Zn2SnSiO6 (space group R3); GGA-PBEsol; formation energy from the elements: -1.88 eV atom⁻¹
α-CO (space group P213), under 0.5 GPa pressure; rVV10 (remark: doubtful: two programs disagree under rVV10); wavenumber of the lowest-lying optical phonon at the Brillouin zone centre (negative if imaginary): 33.13 1/cm
Sb2Se2S (space group Pnma); HSE; calculated bandgap energy: 1.58 eV [observed: Sb2Se2S (alloy, Pnma): band gap 1.25 eV (nanostructure, optical absorption)]
C12H12Br4CuN2 (space group P-1); r²SCAN+rVV10; elastic stiffness C44: 7.4 GPa; elastic stiffness C55: 6.8 GPa; elastic stiffness C66: 9.4 GPa; elastic stiffness C14: 3.6 GPa; elastic stiffness C15: -0.8 GPa; elastic stiffness C16: 5.4 GPa
Zr4C2As (space group Cmcm); r²SCAN; average QTAIM charge of Zr: 1.55 e; average QTAIM charge of C: -2.20 e; average QTAIM charge of As: -1.78 e
LaPdAuGa2 (space group P4/nmm); r²SCAN; Pd–Ga nearest-neighbor distance: 2.52 Å; Au–Ga nearest-neighbor distance: 2.55 Å; La–Au nearest-neighbor distance: 3.35 Å
MnS2 (space group P-3m1), +3.6% biaxial strain parallel to (0001); rev-vdW-DF2; density of states within about 0.2 eV of the Fermi energy: 0.485 states/eV per atom; mean Fermi speed: 2.103 10⁵ m/s; near-EF spin polarization: -67.93 %; max. atomic spin moment ms: 2.872 μ_B; MCA energy (positive for easy-axis anisotropy): -0.007 meV/atom; volumetric magnetocrystalline anisotropy Kmc (positive for easy axis, negative for easy plane): -0.068 MJ/m³ [observed: unstrained MnS2 (Pa-3): ordered moment 5 μB (for Mn, 4.2 K)]
Sr2Rh3PtSn4 (space group P-4m2); r²SCAN; Fermi-level density of states g(EF) in the presence of SOC: 0.72 per eV per atom
PdC6N2H18Cl2 (space group C2/m); r²SCAN+rVV10; E_hull: 90 meV/atom; cohesive energy: 3.93 eV atom⁻¹; ρ: 1.83 g/cm^3
Ca12Al14O33 (space group I-4); r²SCAN; formation energy from the elements: -3.30 eV atom⁻¹ [observed: Ca12Al14O33 (I-43d): formation enthalpy -3.4104 eV/atom (298 K)]
D023 Pd3In, +2% strain along the [001] axis, no transverse cell relaxation; GGA-PBEsol; wavenumber of the lowest-lying optical phonon at the Brillouin zone centre (negative if imaginary): 97.17 1/cm
Mg3Au7 (space group C2/m); r²SCAN; Fermi-level density of states g(EF) in the presence of SOC: 0.28 per eV per atom